First-principles data

When Pb3Zn2Te5 (I-4m2) is calculated with DFT (PBEsol), the lowest zone-centre optic mode frequency (negative when imaginary) is -26.70 cm-1. We ran DFT (r2SCAN) on cubic scandium nitride and found that its temperature coefficient of the band gap at 300 K is 0.24 meV/K, its zero-point renormalisation (ZPR) of E_g is -17 meV, its ΔE_g at 300 K relative to the static-lattice gap is 24 meV, its band gap shift ΔE_g at 300 K relative to 0 K is 41 meV and its average electronic dielectric constant is 10.20. In experiments on ScN (Fm-3m), the electronic permittivity is 8.3 (film, spectroscopic ellipsometry).